DFT results

crystal & space group & case & method & remark & cell volume per atom [Å^3/atom] & measured \\
\hline
SrCd$_{2}$As$_{2}$ & #164 & - & DFT-PBEsol & - & 25.1 & - \\
BaCu2Cl6 & P21 & - & r2SCAN+rVV10 & - & 26.3 & - \\
Mg$_{3}$Zn$_{3}$TeS$_{2}$Se$_{3}$ & #157 & - & DFT (LDA) & - & 23.8 & - \\
U$_{3}$TiBi$_{3}$Sb$_{2}$ & #193 & - & DFT (r2SCAN) & - & 27.0 & - \\
TaRbS3 & Cmc2_1 & - & DFT (r2SCAN) & - & 29.3 & - \\
alpha-rhombohedral B & - & - & DFT-PBEsol & - & 7.2 & volume 7.32 Å³/atom (diffraction) \\
zinc-blende GaAs & - & - & DFT (r2SCAN) & - & 22.9 & volume 22.59 Å³/atom (diffraction) \\
rhombohedral LaAlO$_{3}$ & #167 & - & DFT-PBEsol & - & 10.8 & volume 11.05 Å³/atom (diffraction) \\
RhPSe & P213 & - & DFT (r2SCAN) & - & 16.5 & - \\
Ti$_{2}$RuCu & #123 & - & DFT (LDA) & - & 13.6 & - \\
stannite Cu$_{2}$CdGeS$_{4}$ & - & - & DFT (r2SCAN) & - & 19.8 & Cu2CdGeS4 (Pmn21): volume 19.85 Å³/atom (diffraction) \\
K$_{2}$Ag(CN)$_{2}$ & #139 & - & DFT (r2SCAN) & - & 24.4 & - \\
cubic Na$_{3}$Sb & - & - & DFT-PBEsol & - & 25.8 & Na3Sb (P63/mmc): volume 29.48 Å³/atom (diffraction) \\
Pt2Si & I4/mmm & at 5 GPa & PET-MAD-S 1.6 (machine-learned potential) & doubtful & 15.1 & Pt2Si (I4/mmm) at ambient pressure: volume 15.49 Å³/atom (diffraction) \\
Al(SeO$_{3}$)F & #143 & - & DFT (r2SCAN) & - & 15.7 & - \\
Y$_{2}$AlSi$_{2}$ & #71 & - & DFT (r2SCAN) & - & 20.4 & volume 20.17 Å³/atom (diffraction) \\
GaAl$_{3}$O$_{6}$ & #33 & - & DFT (r2SCAN) & - & 9.3 & - \\
ZrTi2O & Cmmm & - & DFT (r2SCAN) & - & 14.8 & - \\
Hg$_{2}$As$_{2}$O$_{7}$ & #15 & - & DFT (r2SCAN) & - & 14.4 & - \\
TaNbN2F2 & Pmm2 & - & DFT (r2SCAN) & - & 13.1 & - \\
LiSn & Pmma & - & DFT (r2SCAN) & - & 20.6 & LiSn (P2/m): volume 20.53 Å³/atom (diffraction) \\
ZnCl$_{2}$ & #33 & - & DFT (r2SCAN) & - & 25.8 & ZnCl2 (P21/c): volume 25.33 Å³/atom (diffraction) \\
Ca2CuO2Cl2 & I4/mmm & - & DFT (r2SCAN) & - & 16.1 & volume 15.99 Å³/atom (diffraction) \\
Li$_{4}$SrP$_{2}$ & #166 & - & r2SCAN+rVV10 & - & 17.6 & - \\
NiPtTe$_{2}$ & #160 & - & r2SCAN+rVV10 & - & 22.4 & - \\
KNaCeTeO$_{6}$ & #146 & - & r2SCAN+rVV10 & - & 15.3 & - \\
LiNi$_{3}$O$_{3}$F & #123 & - & r2SCAN+U & - & 9.0 & - \\
shandite-type Rh$_{3}$Sn$_{2}$S$_{2}$ & - & - & MACE-MPA-0 (machine-learned potential) & - & 17.8 & - \\
Sr$_{2}$SeS & #123 & - & DFT-PBE & - & 29.5 & - \\
RbNaSnSe2 & Pnma & - & r2SCAN+rVV10 & - & 31.2 & - \\
LiBe4 & P-3m1 & - & DFT (r2SCAN) & - & 8.9 & - \\
AgCuI2 & I4/mcm & - & PET-OMat-S (machine-learned potential) & - & 27.3 & - \\